Simulation summary

| Compound | Space group | System | experiment | Method | Calculated minimum direct band gap [eV] |
|---|---|---|---|---|---|
| NaSrPbNbO6 | F-43m | - | - | BEEF-vdW | 1.480 |
| As3 Rb1 Zn4 | P4/mmm | +0.5% (001) biaxial strain | unstrained As3 Rb1 Zn4 (P4/mmm): band gap = 0.58 eV (polycrystal, Arrhenius fit of intrinsic resistivity above 595 K) | HSE06 | 0.580 |
| C<sub>4</sub>H<sub>9</sub>NO<sub>2</sub>S | P-1 | - | - | r2SCAN+D3(BJ)-ATM | 4.801 |
| F6 Pd1 Sr1 | R-3m | - | - | r2SCAN | 2.562 |